rhombohedral Al$_{8}$C$_{3}$N$_{4}$ (space group R$\bar{3}$m) by r2SCAN meta-GGA → highest lattice vibrational frequency 899 cm⁻¹, average phonon wavenumber 492 cm⁻¹, Debye temp. (from avg. phonon frequency) 944 K, maximum phonon gap width Δω$_{max}$ 0 cm⁻¹, phonon zero-point energy E$_{ZP}$ 91.5 meV per atom, c$_{v}$ at 298 K 0.776 J/(g K)
triclinic Pr(NO$_{3}$)$_{3}$·6H$_{2}$O (space group P$\bar{1}$) by r²SCAN+rVV10 shifted to the HSE06 gap (remark: 4f levels left out) → photon energy at which the direct absorption coefficient reaches 1 μm⁻¹ 5.94 eV, calculated absorption threshold measured from the band-gap energy 0.58 eV, photon energy at which the direct absorption coefficient reaches 10 μm⁻¹ 6.50 eV, direct optical absorption coefficient α at λ = 589 nm 0.00 per μm, ideal solar cell efficiency for a 0.5 μm thick absorber with direct absorption only 0.0 %
monoclinic LiV$_{2}$(PO$_{4}$)$_{3}$ (space group P2$_{1}$/c) by r²SCAN+U → volume magnetization μ$_{0M}$ 0.11 T
chalcopyrite CuAlTe$_{2}$, point defect $\mathrm{F_{Te}}$ by HSE06 hybrid DFT (remark: further charges may be stable) → (+/-) thermodynamic transition level above the valence band edge 1.13 eV, (+/-) thermodynamic transition level below the conduction band edge 1.13 eV, (-/3-) thermodynamic transition level above the valence band edge 2.08 eV, (-/3-) thermodynamic transition level below the conduction band edge 0.18 eV
Na$_{4}$Ga$_{3}$Ge$_{3}$O$_{12}$I sodalite by r2SCAN meta-GGA → modulus of elasticity in shear 20.3 GPa, Young's modulus 54.5 GPa, Poisson's ratio σ 0.34, calculated density 3.50 g/cm3, bulk modulus 57.7 GPa, A$_{U}$ 0.52
trigonal ordered Cd$_{0.5}$Hg$_{0.5}$S$_{0.5}$Se$_{0.5}$(11$\bar{2}$0) slab (space group P3m1), slab thickness = 4.2 Å by HSE06 hybrid DFT → E$_{vac}$ − E$_{CBM}$ 3.59 eV
hexagonal K$_{2}$ZrSi$_{3}$O$_{9}$ (space group P6$_{3}$/m), point defect $\mathrm{Zr_{Si}}$, under the most favorable growth conditions for the defect by r²SCAN with HSE06 band edges (remark: further charges may be stable) → formation energy at the VBM for charge state 0 2.09 eV, formation energy at the VBM for charge state -4 27.77 eV
tetragonal MnRhAu$_{2}$ (space group I$\bar{4}$m2) by r2SCAN meta-GGA → electronic density of states at the Fermi level N(E$_{F}$) 0.58 per eV per atom
MnPt3Se8 (space group R-3m) by HSE06 hybrid DFT → calculated energy band gap of an isolated layer 1.01 eV
triclinic C$_{7}$H$_{16}$F$_{3}$NO$_{3}$S (space group P$\bar{1}$) by r²SCAN+rVV10 → modulus of elasticity in shear 4.7 GPa, Young's modulus 12.1 GPa, Poisson's ratio σ 0.30, calculated density 1.46 g/cm3, bulk modulus 10.0 GPa, A$_{U}$ 2.9
FeO2 (space group P42/mnm) by r2SCAN meta-GGA (remark: not the ground state; doubtful) → atomic volume 8.5 Å³/atom; vs experiment: FeO2 (P1): volume = 14.21 Å³/atom (diffraction)
orthorhombic ZrTiMn (space group Imma) by r2SCAN meta-GGA → second-order elastic constant C$_{11}$ 172 GPa, second-order elastic constant C$_{12}$ 56.6 GPa, second-order elastic constant C$_{13}$ 50.2 GPa, second-order elastic constant C$_{22}$ 145 GPa, second-order elastic constant C$_{23}$ 56.4 GPa, second-order elastic constant C$_{33}$ 134 GPa
rhombohedral BiMgO$_{3}$ (space group R3) by r2SCAN meta-GGA → highest lattice vibrational frequency 616 cm⁻¹, highest long-wavelength LO phonon frequency ω$_{LO}$ 612 cm⁻¹, average phonon wavenumber 316 cm⁻¹, Debye temp. (from avg. phonon frequency) 605 K, maximum phonon gap width Δω$_{max}$ 21 cm⁻¹, phonon zero-point energy E$_{ZP}$ 58.7 meV per atom
HgGaAlS3Se (space group P1), -1% biaxial strain in the (010) plane by r2SCAN meta-GGA → lowest optical phonon frequency at Γ (imaginary shown as negative) 50.86 cm⁻¹, direction-averaged optical dielectric constant 6.057, directionally averaged long-wavelength refractive index 2.461
triclinic C$_{8}$H$_{18}$N$_{2}$O$_{12}$Se$_{2}$V$_{2}$ (space group P$\bar{1}$) by r²SCAN+U+rVV10 → mean net atomic charge of N from Bader analysis -1.09 e, mean net atomic charge of H from Bader analysis 0.14 e, mean net atomic charge of V from Bader analysis 2.15 e, mean net atomic charge of C from Bader analysis 0.61 e, mean net atomic charge of O from Bader analysis -1.14 e, mean net atomic charge of Se from Bader analysis 2.09 e
orthorhombic PaNp$_{2}$O$_{6}$ (space group Immm) by r2SCAN meta-GGA → D(E$_{F}$) with spin-orbit interaction 0.40 per eV per atom
NiF$_{2}$ (100) on top of HfSiO$_{4}$ (110) by r²SCAN+rVV10 with HSE06 band edges → valence band discontinuity ΔE$_{v}$ (positive if higher in the film) -0.29 eV, conduction band discontinuity ΔE$_{c}$ (positive if higher in the film) -1.60 eV
tetragonal La$_{5}$AgSi$_{2}$ (space group I4/mcm) by r2SCAN meta-GGA → volume dependence of the magnetic moment, ∂ln m/∂ln V 6.66, bulk modulus 41.2 GPa
LaMoO3 (space group Pnma), double counting: following, bands: r2scan, kelvin: 600, wavelength: 633 by r²SCAN+DMFT at 600 K with no U on the anions, paramagnetic, at long wavelengths → long-wavelength refractive index from DMFT 2.74
HfTiO4 (space group R3) by r2SCAN meta-GGA → atomic volume 11.9 Å³/atom
HfPd$_{3}$ contact on 4H-SiC (0001) by r2SCAN meta-GGA → interfacial energy 1.50 J m⁻²
monoclinic Ag$_{3}$BiF$_{7}$ (space group Cm) by r2SCAN meta-GGA → second-order elastic constant C$_{46}$ -1.6 GPa
interface between Ni (111) and Al$_{2}$SiO$_{5}$ (101) (andalusite structure) by r²SCAN+rVV10 → interface spacing 1.60 Å
RbYTe2 (space group P63/mmc) by r²SCAN + spin-orbit coupling → S$_{a}$ (undoped, 900 K) 27 μV/K
monoclinic AgZnGaTe$_{3}$(010) slab (space group Cm), slab thickness = 6.5 Å by r2SCAN meta-GGA → γ$_{surf}$ 0.29 J m⁻²
orthorhombic Ca$_{3}$VN$_{3}$ (space group Cmcm) by r²SCAN + spin-orbit coupling (remark: The undoped crystal's own electrons and holes change the coefficient by 10 μV/K or more up to 10¹⁹ per cm³ at 900 K, and the second set's often at heavier doping and lower temperature too. Those values hang on the gap, and on giving electrons and holes the same relaxation time. r2SCAN usually makes a gap too narrow. HSE06 gives these bands a gap of 1.89 eV) → a-axis electrical conductivity per relaxation time σ/τ of the undoped material at 600 K 0.00031 ×10¹⁸ per Ω m s, a-axis electrical conductivity per relaxation time σ/τ of the undoped material at 900 K 0.012 ×10¹⁸ per Ω m s, undoped conductivity σ along lattice vector b divided by scattering time τ at 600 K 0.00030 ×10¹⁸ per Ω m s, undoped conductivity σ along lattice vector b divided by scattering time τ at 900 K 0.011 ×10¹⁸ per Ω m s, ratio of c-axis electrical conductivity to relaxation time at 600 K without doping 0.0017 ×10¹⁸ per Ω m s, ratio of c-axis electrical conductivity to relaxation time at 900 K without doping 0.086 ×10¹⁸ per Ω m s
LaIrIn2 (space group Cmcm), gap: HSE06 by r²SCAN, with independent particles → film thickness required to reach an optical density of 3 at 193 nm 55 nm, n (film, λ = 193 nm) 1.39, k$_{film}$(193 nm) 2.00
trigonal Ba$_{3}$TiZr$_{2}$O$_{9}$ (space group P$\bar{3}$m1) by LAK (remark: doubtful: it includes the strain energy of another functional's geometry) → ΔH$_{f}$ -3.59 eV per atom
Nb3W (space group Fm-3m) by r2SCAN meta-GGA → bulk modulus 208 GPa
rhombohedral NdAlO$_{3}$ by r²SCANh → ΔH$_{f}$ -3.62 eV per atom; vs experiment: formation enthalpy = -1794.1 kJ/mol, or -3.7189 eV/atom (perovskite, 298 K)
monoclinic Ca$_{3}$AgGa$_{3}$ (space group C2/m) by r2SCAN meta-GGA → electronic density of states at the Fermi level N(E$_{F}$) 0.70 per eV per atom
CuBaAsSe3 (space group P21/m, monoclinic) by r²SCAN+rVV10 shifted to the HSE06 gap → static refractive index n(0) 3.27, electronic part of the relative permittivity (ε$_{el}$) 10.7, optical constant n at 589 nm 3.94, Δn(λ → ∞) 0.319, optical birefringence at 589 nm 0.575, photon energy at which the direct absorption coefficient reaches 1 μm⁻¹ 1.73 eV